compound; space group; functional; result; lab value
chalcopyrite CuBSe₂; I-42d, No. 122; DFT (r2SCAN); "slope of ω(P) for the highest-energy phonon 7.0 cm-1/GPa; mode Grüneisen parameter γ(ω_max) 1.18; lowest mode Grüneisen parameter γi, excluding modes below 50 cm-1 -0.1; bulk modulus of elasticity 98 GPa"; -
Sr2CuO2Br; R-3m; DFT (r2SCAN); "slope of ω(P) for the highest-energy phonon 7.0 cm-1/GPa; mode Grüneisen parameter γ(ω_max) 0.58; lowest mode Grüneisen parameter γi, excluding modes below 50 cm-1 0.4; bulk modulus of elasticity 53 GPa"; -
Bi₂O₂Se; C2/c, No. 15; r2SCAN+rVV10; "slope of ω(P) for the highest-energy phonon 2.3 cm-1/GPa; mode Grüneisen parameter γ(ω_max) 0.26; lowest mode Grüneisen parameter γi, excluding modes below 50 cm-1 -0.61; bulk modulus of elasticity 55 GPa"; -
MgPdF6; R-3; DFT (r2SCAN); "slope of ω(P) for the highest-energy phonon 2.2 cm-1/GPa; mode Grüneisen parameter γ(ω_max) 0.13; lowest mode Grüneisen parameter γi, excluding modes below 50 cm-1 0.08; bulk modulus of elasticity 36 GPa"; -
WMo3; R-3m; DFT (r2SCAN); "slope of ω(P) for the highest-energy phonon 2.1 cm-1/GPa; mode Grüneisen parameter γ(ω_max) 2.19; lowest mode Grüneisen parameter γi, excluding modes below 50 cm-1 0.93; bulk modulus of elasticity 284 GPa"; -
Sr2Ta2O7; C2/m; DFT (r2SCAN); "slope of ω(P) for the highest-energy phonon 7.1 cm-1/GPa; mode Grüneisen parameter γ(ω_max) 0.70; lowest mode Grüneisen parameter γi, excluding modes below 50 cm-1 -4.9; bulk modulus of elasticity 88 GPa"; -
hcp Re; -; DFT (r2SCAN); "slope of ω(P) for the highest-energy phonon 0.6 cm-1/GPa; mode Grüneisen parameter γ(ω_max) 2.10; lowest mode Grüneisen parameter γi, excluding modes below 50 cm-1 2.1; bulk modulus of elasticity 389 GPa"; bulk modulus = 372 GPa (hcp, earlier compression experiment)
κ-AlF₃; -; DFT (r2SCAN); "slope of ω(P) for the highest-energy phonon 9.2 cm-1/GPa; mode Grüneisen parameter γ(ω_max) 1.43; lowest mode Grüneisen parameter γi, excluding modes below 50 cm-1 -1.9; bulk modulus of elasticity 119 GPa"; AlF3 (R-3c): bulk modulus = 53.06 GPa (powder, 295 K, diamond-anvil X-ray diffraction)
Sc₄RuAl₃; P4/mmm, No. 123; DFT (r2SCAN); "slope of ω(P) for the highest-energy phonon 2.8 cm-1/GPa; mode Grüneisen parameter γ(ω_max) 0.80; lowest mode Grüneisen parameter γi, excluding modes below 50 cm-1 0.8; bulk modulus of elasticity 93 GPa"; -
SnGe3; P-4m2; DFT (r2SCAN); "slope of ω(P) for the highest-energy phonon 4.8 cm-1/GPa; mode Grüneisen parameter γ(ω_max) 1.12; lowest mode Grüneisen parameter γi, excluding modes below 50 cm-1 -1.4; bulk modulus of elasticity 61 GPa"; -
G-phase Sc₆Co₁₆Si₇; -; DFT (r2SCAN); "slope of ω(P) for the highest-energy phonon 4.9 cm-1/GPa; mode Grüneisen parameter γ(ω_max) 1.80; lowest mode Grüneisen parameter γi, excluding modes below 50 cm-1 0.89; bulk modulus of elasticity 162 GPa"; -
SmRu₂; P6₃/mmc, No. 194; DFT (r2SCAN); "slope of ω(P) for the highest-energy phonon 4.5 cm-1/GPa; mode Grüneisen parameter γ(ω_max) 3.04; bulk modulus of elasticity 156 GPa"; -
ZrSe; Pnma; DFT (r2SCAN); "slope of ω(P) for the highest-energy phonon 3.5 cm-1/GPa; mode Grüneisen parameter γ(ω_max) 1.71; lowest mode Grüneisen parameter γi, excluding modes below 50 cm-1 0.5; bulk modulus of elasticity 111 GPa"; -
hexagonal LiZnSb; -; DFT (r2SCAN); "slope of ω(P) for the highest-energy phonon 5.7 cm-1/GPa; mode Grüneisen parameter γ(ω_max) 1.12; lowest mode Grüneisen parameter γi, excluding modes below 50 cm-1 0.5; bulk modulus of elasticity 51 GPa"; -
SrCu3O4; Cmmm; DFT (r2SCAN); "slope of ω(P) for the highest-energy phonon 4.1 cm-1/GPa; mode Grüneisen parameter γ(ω_max) 0.48; lowest mode Grüneisen parameter γi, excluding modes below 50 cm-1 -0.4; bulk modulus of elasticity 70 GPa"; -
Ba₅V₅O₁₄; C2/m, No. 12; r2SCAN+U; "slope of ω(P) for the highest-energy phonon 2.0 cm-1/GPa; mode Grüneisen parameter γ(ω_max) 0.23; lowest mode Grüneisen parameter γi, excluding modes below 50 cm-1 -0.04; bulk modulus of elasticity 97 GPa"; -
Fe₆Si₂B; P-62m, No. 189; DFT (r2SCAN); "slope of ω(P) for the highest-energy phonon 4.5 cm-1/GPa; mode Grüneisen parameter γ(ω_max) 1.52; lowest mode Grüneisen parameter γi, excluding modes below 50 cm-1 1.2; bulk modulus of elasticity 208 GPa"; -
Ca5VO6; C2/m; r2SCAN+U; "slope of ω(P) for the highest-energy phonon 4.4 cm-1/GPa; mode Grüneisen parameter γ(ω_max) 1.10; lowest mode Grüneisen parameter γi, excluding modes below 50 cm-1 0.69; bulk modulus of elasticity 125 GPa"; -
NdZnPO; R-3m, No. 166; DFT (r2SCAN); "slope of ω(P) for the highest-energy phonon 3.0 cm-1/GPa; mode Grüneisen parameter γ(ω_max) 0.71; lowest mode Grüneisen parameter γi, excluding modes below 50 cm-1 0.3; bulk modulus of elasticity 104 GPa"; -
PdAl₂; Fm-3m, No. 225; DFT (r2SCAN); "slope of ω(P) for the highest-energy phonon 4.7 cm-1/GPa; mode Grüneisen parameter γ(ω_max) 2.02; lowest mode Grüneisen parameter γi, excluding modes below 50 cm-1 2.02; bulk modulus of elasticity 120 GPa"; -
tetragonal BaNi₂P₄; -; DFT (r2SCAN); "slope of ω(P) for the highest-energy phonon 8.9 cm-1/GPa; mode Grüneisen parameter γ(ω_max) 2.09; lowest mode Grüneisen parameter γi, excluding modes below 50 cm-1 -0.5; bulk modulus of elasticity 107 GPa"; -
InS; Pnnm, No. 58; DFT (r2SCAN); "slope of ω(P) for the highest-energy phonon 0.3 cm-1/GPa; mode Grüneisen parameter γ(ω_max) 0.02; lowest mode Grüneisen parameter γi, excluding modes below 50 cm-1 -0.8; bulk modulus of elasticity 20 GPa"; -
BaLa₂Ta₂N₆; I4/mmm, No. 139; DFT (r2SCAN); "slope of ω(P) for the highest-energy phonon 2.3 cm-1/GPa; mode Grüneisen parameter γ(ω_max) 0.38; lowest mode Grüneisen parameter γi, excluding modes below 50 cm-1 0.38; bulk modulus of elasticity 134 GPa"; -
Sr2NI; R-3m; r2SCAN+rVV10; "slope of ω(P) for the highest-energy phonon 7.2 cm-1/GPa; mode Grüneisen parameter γ(ω_max) 0.96; lowest mode Grüneisen parameter γi, excluding modes below 50 cm-1 0.9; bulk modulus of elasticity 48 GPa"; -